Calculated properties

r²SCAN run on Hf2GaSb3 (P-4m2) finished: atomic volume = 22.1 Å³ per atom
r²SCAN run on ScPtAl5 (P4/mmm) finished: elastic constant C11 = 231 GPa, elastic constant C12 = 27.5 GPa, elastic constant C13 = 70.0 GPa, elastic constant C33 = 198 GPa, elastic constant C44 = 63.4 GPa, elastic constant C66 = 53.3 GPa
r²SCAN run on Zr2Mn3Ge (C2/m) finished: density of states at the Fermi level = 0.74 per eV per atom
r2SCAN+rVV10 run on Ag2PtF6 (R-3) finished: maximum phonon frequency = 604 1/cm, highest longitudinal-optic mode frequency at the Brillouin zone centre = 604 1/cm, average phonon frequency ⟨ω⟩ = 251 1/cm, first-moment Debye temperature = 481 K, largest frequency gap in the phonon band structure = 233 1/cm, ZPE = 46.7 meV per atom
optB88-vdW run on MgNbIrZn (F-43m) finished: lowest Γ-point phonon frequency excluding acoustic modes (imaginary reported as negative) = 111.1 1/cm
r2SCAN with HSE06 band edges run on SrSnSi3O9 (P-6c2), point defect Sb_{Sn}, optimal growth conditions for forming the defect finished: defect formation energy at the valence band maximum (q = +1) = -3.10 eV, defect formation energy at the valence band maximum (q = -1) = 5.37 eV
r2SCAN+rVV10 run on 2H-TaSe2 (P63/mmc) finished: largest local spin moment inside an integration sphere = 0.40 Bohr magnetons
r²SCAN run on Ta4NiSi (I422) finished: plasma energy = 1.95 eV, rms band velocity at the Fermi level = 2.28 ×10⁵ m/s, product of resistivity and mean free path = 33.1 ×10⁻¹⁶ Ω m², smallest principal plasma frequency = 1.78 eV, largest principal plasma frequency = 2.24 eV, product of bulk resistivity and mean free path (ρ_0λ) along the optimal axis = 24.9 ×10⁻¹⁶ Ω m²
r²SCAN run on Li2RhIn (F-43m) (remark: metallic, and in good metals electrons carry most of the heat) finished: electronic thermal conductivity from the Wiedemann–Franz law at 300 K = 89 W/m·K, bulk/shear modulus ratio = 2.92, v_l = 4.26 km/s, shear wave velocity = 2.07 km/s, average speed of sound = 2.32 km/s, Θ_D = 278 K, glass limit of κ_lat = 0.76 W/m·K
r2SCAN+U run on LiMnBO3 (P-6), T/K = 600 finished: κ_L = 4.4 W/m·K, κ_L (isotopically pure) = 4.5 W/m·K, κ_L at 100 nm grain size = 3.7 W/m·K, thermal diffusivity α (lattice only) = 1.2 mm²/s, constant-volume volumetric heat capacity ρc_v = 3.56 MJ/(m³ K), anharmonic phonon linewidth as a percentage of phonon frequency (weighted by heat capacity) = 5.5
SevenNet-l3i5 (machine-learned potential) run on AlNbO4 (P21212) finished: formation energy per atom = -2.66 eV/atom
r2SCAN+rVV10 run on vertical MoS2/GaSe heterostructure of monolayers finished: E_bind = 14.73 meV/Å^2, d_interlayer = 3.506 Å, interface dipole energy = 0.074 eV
r²SCAN run on NiAu5In4 (C2/m) finished: real part of the dielectric constant at a wavelength of 633 nm = -13, imaginary permittivity ε″ at 633 nm = 17
r²SCAN run on CuCdAlTe3 (Cm) finished: calculated density = 5.438 g/cm^3, ⟨d_NN⟩ = 2.626 Å, a-axis lattice constant = 14.52 Å, unit cell dimension b = 4.366 Å, cell parameter along the c axis = 6.241 Å, β (conventional cell) = 115.3 degrees
DD-PBE0 run on Mo2Se3Te (R3m) finished: calculated maximum bandgap in the neighbourhood of the Fermi energy = 0.938 eV, calculated gap between the highest occupied and lowest unoccupied levels = 0.938 eV; vs expt.: Mo2Se3Te (alloy, P63/mmc): optical gap = 1.42 eV (1 layer, photoluminescence peak)
r²SCAN run on Sr5Ru2N7 (P-1) finished: antiferromagnetic transition temperature = 59 K, mean-field ordering temperature = 194 K, Curie–Weiss θ = -68 K